{"formula": "amorphous CaMgSi2O6", "case": "Cu on Mg's site", "xc": "HSE", "remark": "this method failed its lab check; a learned potential made the glass; HSE06 spreads holes too much in silica", "site-to-site standard deviation of the ε(+1/0) transition level relative to the valence band maximum [eV]": 0.24, "site-to-site standard deviation of the ε(0/-1) transition level relative to the valence band maximum [eV]": 0.69}
{"formula": "WSeTe on PtSe2", "xc": "r2SCAN+rVV10", "interlayer adhesion energy [meV/Å^2]": 16.4, "interlayer distance [Å]": 3.68, "interlayer dipole step [eV]": -0.220}
{"formula": "cubic WSI", "sg": "#216", "xc": "r²SCAN", "formation energy [eV atom⁻¹]": -0.5}
{"formula": "TlPuO4", "sg": "P21/c", "xc": "r2SCAN+U", "formation energy [eV atom⁻¹]": -2.0}
{"formula": "orthorhombic C₈O₄Se₂", "sg": "#58", "xc": "GGA-PBEsol", "remark": "doubtful: it includes the strain energy of another functional's geometry", "formation energy [eV atom⁻¹]": 0.0}
{"formula": "tetragonal Ru₃MgSi₂", "sg": "#123", "xc": "r²SCAN", "Ru 4d contribution to N(E_F) in states per eV per Ru atom": 1.14, "Si 3p contribution to N(E_F) in states per eV per Si atom": 0.13}
{"formula": "ZrSi₂ (021)/Y₂SiO₅ (111̄) stack", "xc": "r2SCAN+rVV10", "shortest interatomic distance across the interface [Å]": 1.72, "dipole potential step across the interface [eV]": 2.38}
{"formula": "monoclinic Sn₂In₂Sr₃", "sg": "#12", "xc": "r²SCAN", "average atomic basin volume of strontium from Bader analysis [Å³]": 22.7, "average atomic basin volume of indium from Bader analysis [Å³]": 37.1, "average atomic basin volume of tin from Bader analysis [Å³]": 48.4}
{"formula": "rhombohedral Bi₃GaAg₃S₈", "sg": "#166", "case": "Gaᵢ× center, 30-atom supercell, referenced to the pure elements", "xc": "PET-MAD-S 1.6 (machine-learned potential)", "E_f [eV]": -1.1}
{"formula": "monoclinic AgBS₂", "sg": "#4", "xc": "r²SCAN", "electron Fröhlich coupling constant": 1.75, "polaron binding energy for electrons [meV]": 46, "e⁻ polaron eff. mass [mₑ]": 2.9, "valence-band Fröhlich constant": 1.77, "hole-polaron binding energy E_b [meV]": 47, "hole polaron effective mass [mₑ]": 3.0}
{"formula": "zinc-blende ScN", "sg": "F-43m", "expt.": "ScN (Fm-3m): volume 11.39 Å³/atom (diffraction)", "xc": "HSE", "V/N [Å³/atom]": 14}
{"formula": "AlInN₂ (110) [wurtzite (10-10)] deposited on MgH₂ (101)", "xc": "r2SCAN+rVV10 with HSE06 band edges", "valence band lineup (AlInN₂ measured from MgH₂) [eV]": 0.317, "conduction band lineup (AlInN₂ measured from MgH₂) [eV]": -2.05}
{"formula": "monoclinic BiSrO₃", "xc": "r²SCAN", "Sr phonon band center [cm-1]": 127, "Bi phonon band center [cm-1]": 131, "O phonon band center [cm-1]": 323}
{"formula": "trigonal Pb₃GeSn₂", "sg": "#156", "xc": "GGA-PBEsol", "remark": "without LO-TO splitting", "highest Γ-point phonon frequency [cm-1]": 192}
{"formula": "orthorhombic lithium tetrahydroxyborate", "sg": "#61", "xc": "r²SCAN", "bandgap pressure coefficient α_P [meV/GPa]": 125, "calculated volumetric deformation potential of the energy gap [eV]": -5.05, "calculated dE_g^dir/d ln V [eV]": -5.05, "bulk modulus B [GPa]": 40.4}
{"formula": "orthorhombic Ag₃Y₃Cd₄Mg₂", "sg": "#44", "xc": "GGA-PBEsol", "average DOS within approximately ±0.4 eV of the Fermi level [states/eV per atom]": 0.427, "G_H [GPa]": 26.66, "Hill Young's modulus E_H [GPa]": 70.95, "ω_max(Γ) of the simulation cell [cm-1]": 247.1, "E_mix (ref. Mg₂YAg and Cd₂YAg, both F4̄3m) [meV atom⁻¹]": 7.318, "Poisson's ratio ν_H in the Hill approximation": 0.331}
{"formula": "orthorhombic BeHBr", "sg": "#36", "xc": "r2SCAN+rVV10", "electron effective mass along [100] [mₑ]": 0.29, "electron mass parallel to the b-axis [mₑ]": 2.0, "c-axis electron effective mass [mₑ]": 2.1}
{"formula": "monoclinic ZrHf₂S₄Te₂", "sg": "#12", "case": "freestanding sheet, 1L nanosheet", "xc": "r2SCAN+D3(BJ)", "CBM depth below vacuum [eV]": 4.9}
{"formula": "rhombohedral ordered PtGeTe₀.₂₅S₀.₇₅", "sg": "#146", "xc": "GW (G0W0 from r2SCAN)", "calculated band gap [eV]": 1.2}
{"formula": "Mg2Ni3In2", "sg": "R-3m", "xc": "r²SCAN", "average atomic basin volume of magnesium from Bader analysis [Å³]": 5.7, "average atomic basin volume of nickel from Bader analysis [Å³]": 19.3, "average atomic basin volume of indium from Bader analysis [Å³]": 21.6}
{"formula": "tetragonal ordered Mg₀.₅Cd₀.₂₅Zn₀.₂₅Se", "sg": "#121", "case": "V_Se center", "xc": "HSE", "(2+/0) level relative to the valence band maximum [eV]": 1.53, "(2+/0) level's depth below the conduction band minimum [eV]": 1.19}
{"formula": "monoclinic ordered VBr₀.₅Cl₁.₅", "sg": "#12", "xc": "HSE", "calculated band gap [eV]": 4.2}
{"formula": "orthorhombic SnAg₂K₂Te₄", "sg": "#42", "expt.": "SnAg2K2Te4 (tetragonal): density 5.417 g/cm³ (single crystal, calculated from X-ray cell)", "xc": "r2SCAN+rVV10", "crystallographic density D_x [g/cm^3]": 5.39, "energy above the convex hull of competing phases [meV atom⁻¹]": 1, "cohesive energy (E_coh) [eV atom⁻¹]": 3.00}
{"formula": "hexagonal BiRb₄Cs₂Sb", "sg": "#187", "xc": "HSE", "calculated band gap [eV]": 0.4}
{"formula": "monoclinic ZrMgSc₄", "sg": "#12", "xc": "r²SCAN", "largest local spin moment inside an integration sphere [μ_B]": 0.53}
{"formula": "triclinic Ni₃FeAs₂", "sg": "#2", "xc": "r²SCAN", "plasma frequency [eV]": 2.38, "root mean square (RMS) electron velocity on the Fermi surface [×10⁵ m/s]": 2.24, "product of resistivity and mean free path [×10⁻¹⁶ Ω m²]": 21.0, "minimum plasma frequency [eV]": 2.12, "largest principal value of ω_p [eV]": 2.77, "electrical resistivity times electron mean free path (ρ·λ) for transport along the best axis [×10⁻¹⁶ Ω m²]": 16.3}
{"formula": "tetragonal NiMnScP₂", "sg": "#119", "xc": "r²SCAN", "remark": "With all its spins parallel, the crystal lies 7.8 meV per spin above this order in r2SCAN, which is far less than in the model. So its spins don't follow the model, and none of these values can be relied on", "Néel temperature T_N [K]": 529, "molecular-field ordering temperature [K]": 663, "Curie–Weiss θ [K]": 415, "spin-wave bandwidth [meV]": 149, "max. magnon speed [km s⁻¹]": 24}
{"formula": "tetragonal Ga₂CdPo₄", "sg": "#82", "xc": "r2SCAN+rVV10 shifted to the HSE06 gap", "ordinary-ray index of refraction at a wavelength of 589 nm": 4.41, "refractive index n_c at 589 nm": 4.44}
{"formula": "orthorhombic GaDy₃O₆", "sg": "#36", "xc": "r²SCAN", "highest longitudinal-optic (LO) polar mode frequency [cm-1]": 687}
{"formula": "BaMnRuAs2", "sg": "I-4m2", "xc": "r²SCAN", "absorptive part ε_2 of the interband dielectric function averaged from 800 to 2500 nm": 15}
{"formula": "tetragonal AuNiZr₂", "sg": "#99", "xc": "r²SCAN", "intrinsic resistivity at 300 K [μΩ·cm]": 22}
{"formula": "Li2SnSe3", "sg": "Cc", "case": "F on Se's site, site 4a at 0.29 0.42 0.9", "xc": "HSE", "(+/0) level relative to the valence band maximum [eV]": 1.09, "(+/0) level's depth below the conduction band minimum [eV]": 1.12, "(0/-) level relative to the valence band maximum [eV]": 1.17, "(0/-) level's depth below the conduction band minimum [eV]": 1.04}